DFT results

* ZnGa2SnAs4 (I-42m): r2SCAN+rVV10 volume 23.7 Å³ per atom
* Hf₂Ga (I4/mcm, No. 140): PBEsol volume 19.3 Å³ per atom [lab value: volume 19.74 Å³/atom (diffraction)]
* Mg3WN4 (C2/m): MACE-MPA-0 (machine-learned potential) volume 12.8 Å³ per atom
* Ag₄AuSn (C2, No. 5): MACE-MPA-0 (machine-learned potential) volume 18.9 Å³ per atom